r2SCAN+rVV10 run on EuKCl₃ in #63 finished: theoretical lowest direct bandgap = 1.23 eV
hybrid DFT (HSE06) run on cristobalite-type PON in #24 finished: theoretical lowest direct bandgap = 7.24 eV
hybrid DFT (HSE06) run on CsYHgS3 in Cmcm finished: theoretical lowest direct bandgap = 3.06 eV
hybrid DFT (HSE06) run on Rh₃GaSe₅ in #31 finished: theoretical lowest direct bandgap = 0.77 eV
hybrid DFT (HSE06) run on NiHg₂K₂Se₄ in #12 finished: theoretical lowest direct bandgap = 2.07 eV
hybrid DFT (HSE06) run on Sn₄PdCs₄ in #15 finished: theoretical lowest direct bandgap = 1.06 eV
hybrid DFT (HSE06) run on ZnSiAsP in I212121 finished: theoretical lowest direct bandgap = 1.84 eV
hybrid DFT (HSE06) run on NaLiAs2 in P21/c finished: theoretical lowest direct bandgap = 1.07 eV
DFT (PBE) run on Au₅CsSe₃ in #72 finished: theoretical lowest direct bandgap = 2.11 eV
r2SCAN+U+rVV10 run on Cs2VO3 in Cmcm finished: theoretical lowest direct bandgap = 1.98 eV
hybrid DFT (HSE06) run on Mg₄B₆O₁₃ in #217 finished: theoretical lowest direct bandgap = 6.96 eV
HSE06+D3 run on LuTlSe₂ in #166 finished: theoretical lowest direct bandgap = 2.46 eV, theoretical SOC-corrected band gap = 1.23 eV, density = 8.36 g/cm^3, formation energy ΔE_cp relative to the most competing phases = -81 meV/atom
hybrid DFT (HSE06) run on PtK₂P₂ in #63 finished: theoretical lowest direct bandgap = 1.26 eV
r2SCAN+rVV10 run on NiLiKC₂ in #8 finished: theoretical lowest direct bandgap = 0.08 eV
r2SCAN+rVV10 run on ThCuSrPS₂ in #63 finished: theoretical lowest direct bandgap = 0.89 eV
hybrid DFT (HSE06) run on RaWS4 in I-4 finished: theoretical lowest direct bandgap = 2.86 eV
hybrid DFT (HSE06) run on RbSbAsF₇ in #4 finished: theoretical lowest direct bandgap = 6.05 eV
hybrid DFT (HSE06) run on Ag2AlBS4 in P2221 finished: theoretical lowest direct bandgap = 3.33 eV
hybrid DFT (HSE06) run on ordered K₀.₅Li₀.₅AlSb in #187 finished: theoretical lowest direct bandgap = 1.37 eV
hybrid DFT (HSE06) run on Na₂S in #129 finished: theoretical lowest direct bandgap = 3.17 eV
hybrid DFT (HSE06) run on Li₂CsSb in #225 finished: theoretical lowest direct bandgap = 1.73 eV, density = 3.98 g/cm^3, formation energy ΔE_cp relative to the most competing phases = 266 meV/atom
DFT (r2SCAN) run on Fr2PoO3 in Pnma finished: theoretical lowest direct bandgap = 3.78 eV
hybrid DFT (HSE06) run on MgTe in F-43m finished: theoretical lowest direct bandgap = 3.28 eV, theoretical SOC-corrected band gap = 2.99 eV, density = 3.73 g/cm^3, formation energy ΔE_cp relative to the most competing phases = -505 meV/atom; vs expt.: band gap 3.5 eV (quoted in the Experimental column of Table 1); MgTe (wurtzite, P63mc): density 3.86 g/cm³ (calculated density)
DFT (PBEsol) run on AlNaCs₂Cl₆ in #225 finished: theoretical lowest direct bandgap = 4.08 eV